First-principles data

Q: What does DFT (r2SCAN) give for TaWAs2 (Pmm2)?
A: The lowest optical phonon at the zone centre (negative if imaginary) is 77.66 cm⁻¹.

Q: What does r2SCAN+rVV10 give for tetragonal Rb₃BP₂ (P4₂/mnm)?
A: The density is 2.63 g/cm³ and the cohesive energy is 3.06 eV/atom.

Q: What does optB88-vdW give for a 2D sheet of monoclinic NbW₂S₄Se₂ (Cm) (1-layer) (remark: doubtful: it includes the strain energy of another functional's geometry)?
A: The cleavage energy is 0.4 J/m2.

Q: What does DFT (r2SCAN) give for orthorhombic CaNaC₂ (Imm2)?
A: The density is 2.07 g/cm³, the energy above competing phases is 236 meV/atom and the states at Fermi level is 0.23 per eV per atom.

Task: estimate the r2SCAN, for the best-conducting or the mean polarisation result for PtAlP (F-43m).
Answer: energy of the lowest plasmon for the best-conducting or the mean polarisation 20.21 eV

Q: What does DFT (r2SCAN) give for monoclinic ScCs₃F₆ (P2₁/c)?
A: The density is 4.19 g/cm³, the energy above competing phases is -15 meV/atom and the cohesive energy is 4.68 eV/atom.

Q: What does DFT-PBEsol give for tetragonal LiBGeO₄ (I4̄) (under biaxial strain of +0.8% in the (001) plane)?
A: The lowest optical phonon at the zone centre (negative if imaginary) is 230.7 cm⁻¹, the mean lattice thermal conductivity at 300 K is 17.89 W/(m K), the lattice thermal conductivity across the c axis at 300 K is 18.55 W/(m K), the lattice thermal conductivity along the c axis at 300 K is 16.59 W/(m K) and the mean lattice thermal conductivity at 300 K with a single isotope of each element is 18.56 W/(m K).

Q: What does DFT-PBEsol give for fluorite-type TiH₂ (under biaxial strain of -1.5% in the (001) plane)?
A: The resistivity times mean free path, ρλ (in the basal plane) is 12.69 10⁻¹⁶ Ω m², the resistivity times mean free path, ρλ (along c) is 13.93 10⁻¹⁶ Ω m², the energy relative to the unstrained cell is -1.141 meV/atom and the mean in-plane stress, positive in tension is 0.675 GPa.

Q: What does DFT (r2SCAN) give for LuGa3 (Pm-3m)?
A: The width of the hyperbolic range of photon energy is 0.00 eV, the chroma C* is 2, the lightness L* is 87, the redness a* is -1, the yellowness b* is -2 and the least plasma energy over polarisations is 7.45 eV.

Q: What does DFT (r2SCAN) give for trigonal Y₂O₂CN₂ (P3̄m1)?
A: The electronic permittivity is 3.81.

Q: What does r2SCAN+rVV10 give for MgNiS2 (R-3m)?
A: The formation energy is -1.0 eV/atom.

Task: estimate the SevenNet-l3i5 (machine-learned potential) result for a 2D sheet of SnSe₂ (biaxial in-plane strain ε = -1.2%).
Answer: lowest optical phonon at the zone centre (negative if imaginary) 97.26 cm⁻¹

Q: What does DFT-PBEsol give for tetragonal Al₃RuPtRh (P4mm)?
A: The formation energy is -1.0 eV/atom.

Task: estimate the DFT-PBE result for tetragonal ordered In₀.₅Al₀.₅P (P4̄m2).
Answer: electron effective mass 0.16 m_e

Task: estimate the PET-MAD, harmonic (on a structure that the potential relaxed and DFT didn't) result for Cs2PtO (P-3m1).
Answer: lowest optical phonon at Γ (negative if imaginary) by a learned potential -53 cm⁻¹, highest phonon at Γ without the LO shift by a learned potential 477 cm⁻¹, lowest phonon among the waves that double the cell (negative if imaginary) by a learned potential -126 cm⁻¹, most imaginary phonon (negative, or 0 if there is none) by a learned potential -126 cm⁻¹ and top of the phonon spectrum by a learned potential 610 cm⁻¹

Q: What does hybrid DFT (HSE06) give for orthorhombic Ge₂SeSF₄ (Imm2)?
A: The calculated least direct gap is 1.03 eV.

Q: What does DFT (r2SCAN) give for ThIrPd2 (P4/mmm)?
A: The magnetic moment is 0.0 μB/atom.

Task: estimate the Boltzmann equation in PET-MAD, on a structure that the potential relaxed and DFT didn't result for trigonal BiSrCsO₃ (P3̄m1) (temperature: 300).
Answer: mean lattice thermal conductivity at 300 K by the Boltzmann equation in a learned potential 2.42 W/(m K), lattice thermal conductivity in its best direction at 300 K by the Boltzmann equation in a learned potential 2.65 W/(m K), lattice thermal conductivity in its worst direction at 300 K by the Boltzmann equation in a learned potential 2.31 W/(m K), ratio of the best direction's lattice thermal conductivity to the worst's at 300 K by the Boltzmann equation in a learned potential 1.14, mean lattice thermal conductivity with one isotope of each element at 300 K by the Boltzmann equation in a learned potential 2.44 W/(m K) and mean width of the phonons, as a share of their frequency, at 300 K by the Boltzmann equation in a learned potential 3.8 %

Q: What does r2SCAN+rVV10 give for orthorhombic PdBr₂Cl (Immm)?
A: The calculated band gap is 0.0 eV.

Q: What does DFT (r2SCAN) give for inverse perovskite AlSc₃N?
A: The bulk modulus is 116 GPa.

Q: What does GLLB-SC give for Ca2ZnN2 (I4/mmm) (remark: doubtful)?
A: The electron effective mass is 1.33 m_e.

Q: What does DFT-PBEsol give for trigonal Zn₂SrAs₂ (P3̄m1)?
A: The density is 5.588 g/cm³, the mean distance to the nearest neighbour is 2.641 Å, the lattice constant a is 4.191 Å, the lattice constant c is 7.195 Å and the mean distance from the As site to its 4 nearest neighbours is 2.539 Å.
In experiments on it, a = 4.223, c = 7.268 Å (powder X-ray diffraction).

Task: estimate the DFT (r2SCAN) result for tetragonal Hg₂BaAs₂ (I4/mmm).
Answer: volume 27 Å³/atom

Q: What does hybrid DFT (HSE06) give for a 2D sheet of trigonal PtS₂ (P3̄m1) (4L)?
A: The calculated band gap is 0.9 eV.
Experimentally, PtS2 (1T layered, P-3m1) has a band gap of 1.03 eV (few layers, film, 3.8 nm, 77 K, STS).

Q: What does DFT-PBE give for a (331) slab of cubic Pd₂ScY (Fm3̄m)?
A: The surface energy is 1.2 J/m2.

Task: estimate the PET-OMAD-S (machine-learned potential) result for ε-ZrH₂ (I4/mmm).
Answer: elastic constant C44 22.96 GPa, Poisson's ratio (Hill average) 0.416, longitudinal speed of sound in a polycrystal 5.229 km/s, transverse speed of sound in a polycrystal 1.980 km/s and elastic Debye temperature 322.4 K

Task: estimate the r2SCAN+rVV10 result for cubic CrTl₃S₄ (I4̄3m) (remark: the magnetic order is undecided).
Answer: magnetic moment 0.1 μB/atom

Q: What does DFT-PBEsol give for cubic Na₄Br₃F (Pm3̄m)?
A: The formation energy is -1.8 eV/atom.

Q: What does PET-OMat corrected by r2SCAN+rVV10, by classical dynamics give for hexagonal Tb₅Na₃Cl₁₈ (P6̄) (element: Na, temperature: 600, vacancies: 2) (remark: an upper limit)?
A: The log10 of Na's tracer diffusion coefficient (or its upper limit) at 600 K with 2% of its sites empty, in dynamics under a potential corrected by DFT is -4.88 cm²/s and the log ionic conductivity of Na (or its upper limit) at 600 K with 2% of its sites empty is -0.12 log₁₀ of S/cm.

Task: estimate the DFT (r2SCAN) result for Mo3BC (Cmcm).
Answer: density 8.90 g/cm³, energy above competing phases 20 meV/atom, cohesive energy 6.41 eV/atom and states at Fermi level 0.45 per eV per atom

Q: What does CHGNet 0.3.0 (machine-learned potential) give for rock-salt ScN (Fm-3m) (-1.2% biaxial strain in the (001) plane)?
A: The volume is 11 Å³/atom.
As measured, unstrained ScN (Fm-3m) has a volume of 11.39 Å³/atom (diffraction).

Q: What does revPBE give for hexagonal Pt₅Y (P6/mmm)?
A: The volume is 19 Å³/atom.